DFT results

Task: estimate the MACE-MPA-0 (machine-learned potential) result for TiNi$_{2}$Cu (P4/mmm).
Answer: cell volume per atom 12.5 Å³/atom

Q: What does HSE give for Sn(HF$_{2}$)F$_{3}$ (C2/c)?
A: The computed E$_{g}$^dir is 6.54 eV, the computed E$_{g}$^SOC is 6.55 eV and the computed minimum direct band gap with spin-orbit coupling is 6.55 eV.

Q: What does r²SCAN+U give for LiFe(SeO$_{4}$)$_{2}$ (C2/m)?
A: The m$_{h}$* (∥ b) is 1.6 m_0, the hole mass 15° off the ab-plane normal is 4.8 m_0 and the hole effective mass m$_{h}$* at 15° from [100] is 18 m_0.

Task: estimate the r²SCAN+SOC result for ZrGeCl6 (C2/m).
Answer: magnitude of the valence-band spin splitting 0.00 meV, valence-band spin-splitting strength α$_{v}$ 0.00 eV Å, spin splitting Δ$_{CB}$ 0.00 meV and k-linear conduction-band spin-splitting coefficient 0.00 eV Å

Task: estimate the r²SCAN+SOC result for VMn2B4 (Immm).
Answer: magnetic anisotropy energy density 0.69 MJ/m³, magnetic anisotropy energy (MAE) 0.12 meV per magnetic atom, magnetic hardness parameter 1.00, theoretical (BH)_max 171 kJ/m³ and spin magnetization 0.93 T

Q: What does r²SCAN+rVV10 give for Na3P3O9·6H2O (P-1)?
A: The m$_{h}$* (8° from b) is 32 m_0.

Q: What does r²SCAN+rVV10 give for Fm-3m TaN(100) on P-62m CaAgAs(10-10)?
A: The shortest distance across the interface is 2.67 angstrom and the interface dipole barrier is -0.67 eV.

Q: What does r²SCAN give for Sc5Sn2As (I4/mcm)?
A: The B$_{0}$ is 73 GPa.

Q: What does r²SCAN give for Th$_{3}$Co$_{3}$Sb$_{4}$ (I$\bar{4}$3d)?
A: The magnetization M is 0.30 μB/atom.

Q: What does r²SCAN+rVV10 give for rhombohedral Bi$_{4}$Se$_{3}$(0001) on hexagonal NbN(10$\bar{1}$1)?
A: The work of separation is 2.68 J m-2, the shortest distance across the interface is 2.60 angstrom and the work function difference (Bi$_{4}$Se$_{3}$ minus NbN) is 1.77 eV.

Q: What does RPA@r²SCAN give for wurtzite aluminum antimonide?
A: The E − E$_{ZB}$ is 6.03 meV/atom.

Task: estimate the r²SCAN result for ScSbO$_{4}$ (Cmmm).
Answer: lowest optical phonon frequency at Γ (imaginary shown as negative) 124.8 cm^-1, directionally averaged lattice thermal conductivity κ$_{L}$ at 300 K 34.49 W/m·K and average κ$_{L}$ at 300 K (isotopically pure) 34.69 W/m·K

Task: estimate the r²SCAN result for VMnNi$_{6}$ (P4/mmm).
Answer: absorptive part of the interband relative permittivity at 0.5 eV 51, absorptive part of the interband relative permittivity at 0.75 eV 62, absorptive part of the interband relative permittivity at 1 eV 73, absorptive part of the interband relative permittivity at 1.25 eV 67, absorptive part of the interband relative permittivity at 1.5 eV 52 and absorptive part of the interband relative permittivity at 2 eV 41

Task: estimate the r²SCAN result for MgPt$_{6}$Ga$_{8}$ (R$\bar{3}$).
Answer: absorptive part of the interband relative permittivity at 0.5 eV 51, absorptive part of the interband relative permittivity at 0.75 eV 25, absorptive part of the interband relative permittivity at 1 eV 18, absorptive part of the interband relative permittivity at 1.25 eV 13, absorptive part of the interband relative permittivity at 1.5 eV 11 and absorptive part of the interband relative permittivity at 2 eV 15

Q: What does r²SCAN give for ordered SrMg$_{0.5}$Zn$_{1.5}$ (Fmmm)?
A: The optical dielectric constant (real part, 633 nm) is -9.6 and the imaginary permittivity ε″ at 633 nm is 6.0.

Q: What does r²SCAN+SOC give for electrons in the conduction band of CsSnPS$_{4}$ (Pnma)?
A: The S at carrier concentration 1e+18 cm⁻³ and T = 600 K is -675 μV K⁻¹, the S at carrier concentration 1e+19 cm⁻³ and T = 600 K is -477 μV K⁻¹, the S at carrier concentration 1e+20 cm⁻³ and T = 600 K is -279 μV K⁻¹ and the S at carrier concentration 1e+21 cm⁻³ and T = 600 K is -89 μV K⁻¹.

Q: What does Boltzmann equation in r²SCAN give for HfTa$_{3}$O$_{6}$ (R$\bar{3}$) (temperature: 300)?
A: The average κ$_{L}$ at 300 K (BTE, r2SCAN) is 12.83 W/m·K, the 300 K lattice thermal conductivity (LTC) in the lowest-κ direction from r2SCAN Boltzmann transport calculations is 12.16 W/m·K, the κ$_{ph}$ anisotropy ratio (max/min, 300 K, r2SCAN-BTE) is 1.16, the average phonon broadening relative to mode frequency at 300 K from the BTE with the r2SCAN functional is 0.91 % and the coherence fraction κ$_{C}$/(κ$_{P}$ + κ$_{C}$) at 300 K from r2SCAN BTE calculations is 1.47 %.

As measured, LiTaO3 (R3c) has a longitudinal speed of sound of 6.19 km/s (acoustic velocity for backward Brillouin scattering). As measured, LiTaO3 (trigonal, R3c) has a Poisson's ratio of 0.207 (298 K, Hill average of measured adiabatic single-crystal elastic constants), a transverse speed of sound of 3.514 km/s (298 K, Hill average of single-crystal elastic constants) and a Debye temperature of 527.6 K (298 K, from elastic constants, Hill average of single-crystal elastic constants).
Task: estimate the SevenNet-l3i5 (machine-learned potential) result for paraelectric lithium tantalate.
Answer: elastic stiffness constant C$_{44}$ 98.12 GPa, ν$_{H}$ 0.254, aggregate compressional wave velocity V$_{P}$ 6.169 km/s, polycrystalline transverse sound velocity 3.543 km/s and Debye characteristic temperature from elastic data 527.0 K

Task: estimate the AMSET without the carriers' screening of phonons (r²SCAN's bands fitted to HSE06's, with spin-orbit coupling) result for CdZn$_{2}$Te$_{3}$ (Imm2) (temperature: 900, bands: hse06, carriers: holes, doping: 19).
Answer: AMSET thermopower at 900 K for 10¹⁹ cm⁻³ hole doping 421 μV K⁻¹, (S²σ)_max for hole doping (AMSET, T = 900 K) 15.7 μW/(cm K²), AMSET best-axis power factor S²σ at optimal hole doping at 900 K 17.3 μW/(cm K²), AMSET p-type PF_best/PF_worst at 900 K and the optimal doping for the best axis 1.2 and maximum p-type thermoelectric figure of merit at 900 K (assumed κ$_{L}$) 0.85

Q: What does GGA-PBEsol give for MgPtNiIn (F-43m) (+2% uniaxial strain along [111])?
A: The computed band gap is 0.00 eV.

Task: estimate the r²SCAN's bands with HSE06's correction to the gap (without spin-orbit coupling) result for Rb2TiTeO6 (R3) (temperature: 300, carriers: holes, doping: 19).
Answer: computed E$_{CBM}$ − E$_{VBM}$ of the bands used 3.95 eV

Task: estimate the HSE result for YOsPO (P4/nmm).
Answer: computed band gap 0.00 eV

Task: estimate the r²SCAN+SOC result for Sr$_{2}$Ti$_{6}$O$_{11}$N$_{2}$ (Cm).
Answer: magnitude of the valence-band spin splitting 0.00 meV and spin splitting Δ$_{CB}$ 0.00 meV

Q: What does r²SCAN+rVV10 with HSE06 band edges give for $\mathrm{Co_{Mg}}$ in Mg$_{2}$CdZn$_{2}$Te$_{5}$ (I$\bar{4}$m2)?
A: The ZPL position for hole capture by a center of charge -1 is 1.70 eV, the relaxation energy for hole capture in charge state -1 is 0.17 eV, the mean phonon energy ħω for hole capture at q = -1 is 23 meV, the lower bound on the HR factor for hole capture at charge -1 is 7.5, the classical nonradiative hole-trapping barrier (defect charge -1 before capture) is 3.40 eV and the PL band maximum ħω_max for radiative capture of a VBM hole in charge state -1 is 1.53 eV.

Q: What does GGA-PBEsol give for Ba$_{2}$SrIn$_{2}$O$_{6}$ (C2/m)?
A: The computed direct gap E$_{g}$,dir is 1.633 eV.

Q: What does r²SCAN give for Pd$_{2}$HfO$_{5}$ (Pm)?
A: The cell volume per atom is 11.8 Å³/atom.

Task: estimate the PET-OMat-S (machine-learned potential) result for Y3ScC2S2 (P3m1).
Answer: elastic stiffness constant C$_{44}$ 70.27 GPa, ν$_{H}$ 0.226, aggregate compressional wave velocity V$_{P}$ 6.712 km/s, polycrystalline transverse sound velocity 3.996 km/s and Debye characteristic temperature from elastic data 500.3 K

Experiment gives Sr2CaWO6 (P21/c) a band gap of 3.6 eV (powder, diffuse reflectance).
Q: What does B3LYP give for Sr$_{2}$CaWO$_{6}$ (P2$_{1}$/c) (on the r2SCAN structure)?
A: The computed band gap is 4.98 eV.

Q: What does HSE give for As4H10MnO16 (P-1, No. 2)?
A: The maximum absolute local magnetic moment on Mn (atomic-sphere integration) is 4.25 μB.

Task: estimate the r²SCAN result for Cu$_{3}$NiS$_{4}$ (I$\bar{4}$2m).
Answer: Ni–S nearest-neighbor distance 2.18 angstrom and Cu–S nearest-neighbor distance 2.25 angstrom

Task: estimate the r²SCAN result for SrAl$_{4}$Sb$_{2}$O$_{12}$ (I4/m).
Answer: effective hole mass parallel to the ab plane 1.8 m_0 and c-axis hole effective mass 2.4 m_0

Task: estimate the r²SCAN result for Li$_{4}$ZnCdGe$_{2}$S$_{8}$ (Amm2).
Answer: ρ$_{calc}$ 3.091 g cm⁻³, mean nearest-neighbour distance 2.291 angstrom, cell length a 7.629 angstrom, lattice constant b 7.629 angstrom, unit-cell parameter c 11.21 angstrom and mean interatomic distance between cadmium and its 4 nearest neighbouring atoms 2.532 angstrom